Q: What does HSE06 give for ZrPo in P6$_3$/mmc?
A: The volume per atom is 25.6 Å³ per atom.
When ZrPo (P63/mmc) is measured, the volume is 24.30 Å³/atom (diffraction).

Q: What does r²SCAN shifted to the HSE06 gap give for ScRuSbO$_6$ in P4$_2$nm?
A: The static refractive index n(0) is 2.26, the high-frequency relative permittivity is 5.10, the real part of the complex refractive index at 589 nm is 2.38, the optical birefringence (λ → ∞) is 0.170, the birefringence value (Δn) at λ = 589 nm is 0.212 and the direct absorption edge (α = 1 μm⁻¹) is 2.50 eV.